Simulation summary

Crystal	Symmetry	System	Theory	Result	experimental value
X2-Lu2O5Si	-	temp. 600 K	r2SCAN	κ_lat (a axis) 2.1 W/m·K; κph ∥ b 2.0 W/m·K; lattice thermal conductivity κl in the c direction 1.9 W/m·K	-
Ga2SiO4F2	Pnma	at 600 K	r2SCAN	κL 5.7 W/m·K; isotopically pure lattice thermal conductivity 5.7 W/m·K; lattice thermal conductivity κL for 100 nm grains 3.9 W/m·K; thermal diffusivity α (lattice only) 1.6 mm²/s; CV per unit volume 3.61 MJ/(m³ K); specific-heat-weighted anharmonic phonon linewidth in percent of frequency 3.1	-
Sr2HoSbO6	P21/c	at 300 K	r2SCAN	κ_lat (a axis) 3.4 W/m·K; κph ∥ b 3.5 W/m·K; lattice thermal conductivity κl in the c direction 3.5 W/m·K	-
NaTlNiF6	P-31c	at 300 K	r²SCAN+U	κ_lat (a axis) 1.9 W/m·K; κph ∥ b 1.9 W/m·K; lattice thermal conductivity κl in the c direction 1.2 W/m·K	-
Cs2F6Th	Immm	temp. 300 K	r2SCAN	κ_lat (a axis) 2.4 W/m·K; κph ∥ b 1.2 W/m·K; lattice thermal conductivity κl in the c direction 0.93 W/m·K	-
CuS2Sc	P3m1	temp. 600 K	r2SCAN	κL 2.1 W/m·K; isotopically pure lattice thermal conductivity 2.1 W/m·K; lattice thermal conductivity κL for 100 nm grains 1.5 W/m·K; thermal diffusivity α (lattice only) 0.93 mm²/s; CV per unit volume 2.23 MJ/(m³ K); specific-heat-weighted anharmonic phonon linewidth in percent of frequency 7.6	-
CaO3S	P2_1/c	temp. 600 K	r2SCAN	κL 1.9 W/m·K; isotopically pure lattice thermal conductivity 1.9 W/m·K; lattice thermal conductivity κL for 100 nm grains 1.7 W/m·K; thermal diffusivity α (lattice only) 0.67 mm²/s; CV per unit volume 2.83 MJ/(m³ K); specific-heat-weighted anharmonic phonon linewidth in percent of frequency 4.9	-
orthorhombic PdS2	Pbca	temp. 300 K	r²SCAN+rVV10	κL 23 W/m·K; isotopically pure lattice thermal conductivity 24 W/m·K; lattice thermal conductivity κL for 100 nm grains 11 W/m·K; thermal diffusivity α (lattice only) 12 mm²/s; CV per unit volume 1.90 MJ/(m³ K); specific-heat-weighted anharmonic phonon linewidth in percent of frequency 0.57	-
Cu3Gd3Sb4	I-43d	temp. 300 K	r2SCAN	κL 2.4 W/m·K; isotopically pure lattice thermal conductivity 2.4 W/m·K; lattice thermal conductivity κL for 100 nm grains 1.6 W/m·K; thermal diffusivity α (lattice only) 1.3 mm²/s; CV per unit volume 1.80 MJ/(m³ K); specific-heat-weighted anharmonic phonon linewidth in percent of frequency 1.2	-
CaO5Ti2	Pmmn	temp. 300 K	r2SCAN	κL 6.0 W/m·K; isotopically pure lattice thermal conductivity 6.0 W/m·K; lattice thermal conductivity κL for 100 nm grains 4.9 W/m·K; thermal diffusivity α (lattice only) 2.5 mm²/s; CV per unit volume 2.40 MJ/(m³ K); specific-heat-weighted anharmonic phonon linewidth in percent of frequency 1.8	-
CrPSe4	C2/m	temp. 300 K	r²SCAN+rVV10	κ_lat (a axis) 7.8 W/m·K; κph ∥ b 5.0 W/m·K; lattice thermal conductivity κl in the c direction 1.2 W/m·K	-
Mg2GeI6	P-31m	at 300 K	r²SCAN+rVV10	κL 1.6 W/m·K; isotopically pure lattice thermal conductivity 1.6 W/m·K; lattice thermal conductivity κL for 100 nm grains 1.2 W/m·K; thermal diffusivity α (lattice only) 1.4 mm²/s; CV per unit volume 1.16 MJ/(m³ K); specific-heat-weighted anharmonic phonon linewidth in percent of frequency 5.8	-
BaGaF5	P212121	at 300 K	r2SCAN	κL 1.2 W/m·K; isotopically pure lattice thermal conductivity 1.3 W/m·K; lattice thermal conductivity κL for 100 nm grains 1.1 W/m·K; thermal diffusivity α (lattice only) 0.49 mm²/s; CV per unit volume 2.54 MJ/(m³ K); specific-heat-weighted anharmonic phonon linewidth in percent of frequency 4.0	-
half-Heusler LuPtSb	-	temp. 300 K	r2SCAN	κL 7.8 W/m·K; isotopically pure lattice thermal conductivity 7.9 W/m·K; lattice thermal conductivity κL for 100 nm grains 5.1 W/m·K; thermal diffusivity α (lattice only) 4.5 mm²/s; CV per unit volume 1.76 MJ/(m³ K); specific-heat-weighted anharmonic phonon linewidth in percent of frequency 0.69	-
Cu2ZnSnS4	P-42m	at 300 K	r2SCAN	κ_lat (a axis) 10 W/m·K; κph ∥ b 10 W/m·K; lattice thermal conductivity κl in the c direction 9.1 W/m·K	Cu2ZnSnS4 (I-4): thermal conductivity = 5.1 W/(m K) (single crystal, 295 K, 3-omega method), thermal conductivity = 4.72 W/(m K) (300 K)
K2O9Ti4	C2/m	temp. 600 K	r2SCAN	κ_lat (a axis) 0.97 W/m·K; κph ∥ b 2.6 W/m·K; lattice thermal conductivity κl in the c direction 1.7 W/m·K	-